spinel ZnGa2O4 [Fd-3m]
functional: r2SCANh
volume: 10.2 Å³/atom

AlB2-type yttrium diboride
functional: PET-MAD-S 1.6 (machine-learned potential)
volume: 12.2 Å³/atom
lab value: volume = 11.98 Å³/atom (diffraction)

tetragonal AgI2Tl [I4/mcm, no. 140]
functional: PET-OMat-S (machine-learned potential)
volume: 35.6 Å³/atom
lab value: volume = 33.30 Å³/atom (diffraction)

cubic BaLi [Pm-3m, no. 221]
functional: PET-OMat-S (machine-learned potential)
volume: 43.1 Å³/atom

trigonal GeO6Sb2 [P312, no. 149]
functional: r2SCAN+rVV10
volume: 12.2 Å³/atom

orthorhombic AlCdLa [Imma, no. 74]
functional: PBE
volume: 24.4 Å³/atom

trigonal As2In3N [P3m1, no. 156]
functional: optB88-vdW
volume: 25.1 Å³/atom

rhombohedral CsH3Sn [R3m, no. 160]
functional: r2SCAN+rVV10
volume: 21.6 Å³/atom